r2SCAN predicts that the (10-10) facet of O9Pb3TiZr2 (space group P3m1, no. 156) has a surface energy σ of 0.91 J m⁻².

r2SCAN+rVV10 predicts that C25H25BrO5 (space group P1, no. 1) has a mean atoms-in-molecules (AIM) basin volume for C of 9.5 Å³, a mean atoms-in-molecules (AIM) basin volume for H of 6.6 Å³, a mean atoms-in-molecules (AIM) basin volume for O of 16.4 Å³ and a mean atoms-in-molecules (AIM) basin volume for Br of 36.6 Å³.

r2SCAN gives RhSc2Y (space group Pnma, no. 62) an average volume per atom of 23.3 A^3/atom.

HSE06 predicts that Ca3CeMn4O12 (space group Pm) has a calculated E_g of 0.00 eV.

r2SCAN predicts that LaLuO3 (space group R-3, no. 148) has a bulk modulus B of 131 GPa.

r2SCAN gives ordered Mg0.5Cd0.5S (space group R3m, no. 160) (-1.5% biaxial strain in the (0001) plane) an average volume per atom of 23.6 A^3/atom.

r2SCAN+U shifted to the HSE06 gap predicts that AgNiFeF6 (space group P-31c) has a long-wavelength limit of the optical refractive index n_∞ of 1.60, an optical permittivity ε_opt of 2.56, an index of refraction n for 589 nm light of 1.64, a Δn(λ → ∞) of 0.016, a birefringence Δn at 589 nm of 0.011 and an Abbe value of 16.

r2SCAN predicts that L21 Cu2InNd has a modulus of rigidity of 34.3 GPa, an elastic modulus of 91.0 GPa, a transverse contraction ratio of 0.33, a crystal density of 8.40 g/cc, a bulk modulus B of 87.1 GPa and a Ranganathan–Ostoja-Starzewski anisotropy index of 0.05.

HSE06 predicts that Ce2SF4 (space group R-3m) has a calculated E_g of 4.11 eV.

r2SCAN+rVV10 predicts that S5SeSnZr2 (space group P3m1, no. 156) (at 1 GPa) has a calculated direct gap E_g,dir of 1.359 eV.

PBEsol gives Co2Ge2Nd (space group I4/mmm, no. 139) (remark: 4f moments left out) a magnetization M of 0.00 μB/atom.

r2SCAN gives BaGeIr2P (space group I4mm, no. 107) a Drude plasma frequency of 3.64 eV, a root-mean-square Fermi velocity of 5.28 ×10⁵ m/s, a λ × ρ_0 of 21.4 ×10⁻¹⁶ Ω m², a min. plasma freq. of 2.80 eV, a maximum plasma frequency of 4.00 eV and a ρλ along the most favorable axis of 18.2 ×10⁻¹⁶ Ω m².

r2SCAN predicts that Ca8PtRh2 (space group Cm, no. 8) has an EFG V_zz (Rh) of -6.48 ×10²¹ V/m² and an EFG asymmetry parameter η at the Rh site of 0.15.

r2SCAN predicts that CuMg3Zn2 (space group Amm2, no. 38) (on the lattice of AgMg3Zn2) has a lowest optical phonon frequency at Γ (imaginary shown as negative) of 71.85 cm^-1.

r2SCAN gives MnTa8 (space group I4/mmm, no. 139) an Im ε_inter at ħω = 0.5 eV of 99, an Im ε_inter at ħω = 0.75 eV of 47, an Im ε_inter at ħω = 1 eV of 34, an Im ε_inter at ħω = 1.25 eV of 24, an Im ε_inter at ħω = 1.5 eV of 19 and an Im ε_inter at ħω = 2 eV of 14.

r2SCAN predicts that the 121Sb Mössbauer spectrum of FePdSb6 (space group C2/m, no. 12) has a mean IS (vs. InSb) of -0.82 mm/s.

r2SCAN+D4 predicts that AuO8RbS2 (space group P-1, no. 2) has a mean high-frequency relative permittivity of 3.110 and a mean long-wavelength refractive index of 1.764.

r2SCAN+rVV10 predicts that ordered La4Sb1.5As1.5 (space group C2, no. 5) has a La 5d electron count per atom (filled states) of 2.2, a La 4f electron count per atom (filled states) of 0.2, a centroid of the occupied La 4f PDOS (E_F = 0) of -1.78 eV, a Sb 5s electron count per atom (filled states) of 1.5, a centroid of the occupied Sb 5s PDOS (E_F = 0) of -9.30 eV and a Sb 5p electron count per atom (filled states) of 3.6.

N12 predicts that Ba2CaSe3 (space group P-3m1, no. 164) has a bulk modulus B of 41 GPa.

HSE06 predicts that In2Ni2Sr (space group C2/m, no. 12) has a calculated E_g of 0.00 eV.

r2SCAN predicts that Fe4Ir3Rh2 (space group C2/m, no. 12) has an elastic constant C46 of -7.4 GPa.

optPBE-vdW gives Co2Fe13Pt (space group P4/mmm, no. 123) a mean density of states in a window of roughly ±0.4 eV centred on E_F of 0.753 states/eV per atom, a spin polarisation in the vicinity of the Fermi level of -14.18 % and a maximum spin magnetic moment on a single atom of 2.605 μB.

HSE06 with r2SCAN's spin-orbit shift gives a bilayer with MgAl2S4 on top of HfNCl a calculated band gap E_g of HfNCl of 3.37 eV and a calculated band gap E_g of MgAl2S4 of 3.02 eV.

r2SCAN+U gives the (10-10) facet of CrO6TbTe (space group P-31c, no. 163) (terminated by Cr (out of CrTe) over half a layer of O, half a layer of O, Te (out of CrTe) and Tb2O4) (remark: 4f moments left out) a local moment on the chromium atoms nearest the surface of 2.29 μB.

r2SCAN gives CCo2GeY (space group Cmcm, no. 63) a centroid of the occupied Ge 4p PDOS (E_F = 0) of -3.73 eV, a C 2p electron count per atom (filled states) of 3.2 and a centroid of the occupied C 2p PDOS (E_F = 0) of -4.25 eV.

r2SCAN predicts that Mg2Ag3Hg (space group P-3m1) has an enthalpy of formation of -0.13 eV per atom.

HSE06 gives Ag2MgSe4Zr (space group I-4, no. 82) (+1.2% biaxial strain in the (001) plane) a relative change in the (001) interplanar spacing of -1.801 %.

r2SCAN predicts that the (11-22) facet of Mn3O8Re (space group P-3m1, no. 164) has a surface energy σ of 0.80 J m⁻².

r2SCAN predicts that La2NiRh3Sb4 (space group P-4m2, no. 115) has an EFG V_zz (La) of 2.36 ×10²¹ V/m², an EFG asymmetry parameter η at the La site of 0.80, a La quadrupolar coupling constant C_Q (absolute value) of 11.8 MHz, a highest-frequency La NQR line of 2.35 MHz, an EFG V_zz (Ni) of -0.27 ×10²¹ V/m² and an EFG asymmetry parameter η at the Ni site of 0.00.

r2SCAN gives CrMnCo2 (space group P4/mmm) a bare Drude plasma energy of 4.12 eV, a minimum Drude plasma frequency over polarization directions of 4.02 eV, a lowest plasmon frequency of 12.57 eV, a fraction of incident sunlight absorbed by an opaque specimen of 41 %, a visible light transmittance of a 10 nm film of 10 % and a bandwidth of hyperbolic dispersion of 0.00 eV.

r2SCAN+DMFT at 600 K with U = 7.1 eV and a fixed double counting, paramagnetic predicts that B2Fe5Si (space group I4/mcm, no. 140) (u: 7.1, double counting: fixed, bands: r2scan, kelvin: 600) has a paramagnetic DMFT band gap of 0.0 eV, a largest PM-state long-lived site magnetic moment along one axis calculated with DMFT of 0.79 μB and a largest unscreened (instantaneous) local moment along one axis within DMFT of 1.88 μB. In the lab, B2Fe5Si (I4/mcm) shows a band gap of 0 eV (metallic, no gap).

HSE06 predicts that BeF12Sb2 (space group P1, no. 1) has a calculated E_g^dir of 7.05 eV, a calculated E_g^SOC of 6.99 eV and a calculated lowest direct bandgap including spin-orbit interaction of 7.05 eV.